orthorhombic VRhGe (space group Pnma, orthorhombic) / DFT (r2SCAN) / shear modulus 78.5 GPa / modulus of elasticity 204 GPa / Poisson ratio 0.30 / ρ 8.59 g/cm3 / bulk modulus 163 GPa / A$_{U}$ 0.31
tetragonal sodium tetrafluoroaurate (space group I4/mcm, tetragonal) / DFT (r2SCAN) / average vibrational frequency of the sodium atoms 163 cm-1 / average vibrational frequency of the gold atoms 147 cm-1 / average vibrational frequency of the fluorine atoms 309 cm-1
tetragonal CoPd$_{8}$ (space group I4/mmm, tetragonal) / DFT (PBEsol) / electrical resistivity at 300 K 6 μΩ-cm
triclinic C$_{8}$H$_{10}$Br$_{2}$N$_{6}$Zn (space group P$\bar{1}$, triclinic) / r2SCAN+rVV10 / effective mass of holes in a direction inclined at 4° to [1$\bar{1}$0] 3.7 m_0 / effective mass of holes in a direction inclined at 9° to [110] 9.0 m_0 / hole effective mass m$_{h}$* at 7° from [001] 28 m_0
LaFe4Al8 (space group I4/mmm), -2.25% biaxial strain in the (001) plane, other dimensions held / SevenNet-l3i5 (machine-learned potential) / ΔE vs. the undeformed cell 13.83 meV/atom / average in-plane stress (σ$_{xx}$ + σ$_{yy}$)/2 (tensile > 0) -6.772 GPa
fluorite calcium fluoride, -1.5% biaxial strain in the (110) plane / DFT (PBEsol) / calculated direct gap E$_{g}$,dir 7.538 eV [measured: unstrained CaF2 (Fm-3m): smallest direct gap 12.1 eV (far-UV reflectance)]
YNi2Ga (space group P63/mmc) / SevenNet-0 (machine-learned potential) / lowest zone-center optical phonon frequency (negative if imaginary) 65.93 cm-1
beta-NaFeO2-type lithium indium diselenide / r2SCAN and r2SCAN+rVV10 / ω$_{LO}$,max 369 cm-1
Ca2AgIn8 (space group P4/mmm) / DFT (r2SCAN) / average Bader volume per Ca atom 14.5 Å³ / average Bader volume per Ag atom 22.0 Å³ / average Bader volume per In atom 28.4 Å³
RbTlV2Cl8 (space group R-3) / r2SCAN+U+rVV10 / electron effective mass m* 15.00 m_0
orthorhombic Y$_{11}$Fe$_{4}$In$_{9}$ (space group Cmmm, orthorhombic) / DFT (r2SCAN) / calculated E$_{g}$ 0.0 eV
trigonal SrSb$_{2}$O$_{6}$ (10$\bar{1}$1)/chalcopyrite-type ZnSnSb$_{2}$ (110) interface / r2SCAN+rVV10 with HSE06 band edges / band offset VBM(SrSb$_{2}$O$_{6}$) − VBM(ZnSnSb$_{2}$) -3.68 eV / band offset CBM(SrSb$_{2}$O$_{6}$) − CBM(ZnSnSb$_{2}$) 0.81 eV
cubic Co$_{2}$MnSe$_{4}$ (space group Fd$\bar{3}$m, cubic) / DFT (r2SCAN) / conduction-band density-of-states effective mass 1.8 m_0 / conduction-band effective DOS at 300 K 6.1e+19 cm⁻³ / energy distance to the next-lowest conduction band with the same spin orientation 0.08 eV / effective mass (holes) 4.6 m_0 / valence-band density-of-states effective mass 19 m_0 / N$_{V}$ (300 K) 2.1e+21 cm⁻³
triclinic K$_{2}$SnSi$_{6}$O$_{15}$ (space group P$\bar{1}$, triclinic), Sn-119 Mossbauer data / DFT (r2SCAN) / Sn isomer shift δ (vs. CaSnO$_{3}$ or SnO$_{2}$) -0.20 mm/s / Sn quadrupole splitting -0.22 mm/s / principal component of the electric field gradient at the tin site 2.69 ×10²¹ V/m² / Sn-site field-gradient asymmetry parameter 0.04
tetragonal Hf$_{5}$VSb$_{2}$ (space group I4/mcm, tetragonal) / DFT (r2SCAN) / electron occupation of the 5p subshell per antimony atom 3.6 / centre of gravity of the occupied Sb 5p states with respect to the Fermi energy -3.91 eV
amorphous 21.2In$_{2}$O$_{3}$–32.7SnO$_{2}$–27.9GeO$_{2}$–18.2ZnO (mol%) / r2SCAN+rVV10 (remark: a learned potential made the glass) / mass density 6.074 g/cm3 / modulus of elasticity 104.541 GPa / average cation coordination 5.260 / average nearest-neighbor bond length 2.042 Å / formation energy relative to the pure elements -1.741 eV atom⁻¹